DFT results

tetragonal KBiTi2O6 in P4mm | hybrid DFT (HSE06) | calculated band gap 3.4 eV; vs measured: K0.5Bi0.5TiO3 (alloy, P4mm): optical gap 3.01 eV (ceramic, direct, (αhν)^2 plot, UV-visible Tauc plot)
NaCl-type barium selenide, +2% equibiaxial strain in (001) | HSE06@PBE | calculated band gap 2.7 eV; vs measured: unstrained BaSe (Fm-3m): band gap 3.58 eV
hcp elemental silver, (0001) biaxial strain, ε_∥ = +1%, ε_⊥ = 0 | DFT-PBEsol | density of states within about 0.2 eV of the Fermi level 0.292 states/eV per atom | mean Fermi velocity 12.84 10⁵ m/s | Drude plasma energy (mean over directions) 8.954 eV | Drude plasma energy (in the basal plane) 8.925 eV | Drude plasma energy (along c) 9.010 eV | resistivity times mean free path, ρλ (mean over directions) 8.315 10⁻¹⁶ Ω m²; vs measured: unstrained Ag (Fm-3m): plasma energy 9 eV, plasma energy 9.2 eV (Drude plasma energy)
sodium tetrathiovanadate in I4̄3m | DFT (r2SCAN) | density 2.37 g/cm³ | cohesive energy 3.68 eV/atom
ytterbia in C2/m | DFT (r2SCAN) | calculated least direct gap 0.69 eV; vs measured: Yb2O3 (Ia-3): band gap 5.2 eV
RbOH·2H₂O in Pmm2 | r²SCAN+rVV10 | energy of formation -1.2 eV/atom; vs measured: RbOH(H2O)2 (phase not stated): formation enthalpy -251.73 kcal/mol (single crystal, 298 K)
lithium strontium titanium selenide Li₂SrTiSe₄ in Fddd | DFT-PBE | net moment 0.0 μB/atom
rubidium chromium chloride RbCrCl₃ in C2/c | DFT-PBE | largest atomic moment 3.30 μB | magnetisation 0.00 T | lead of parallel spins over the best other order -51.3 meV per magnetic atom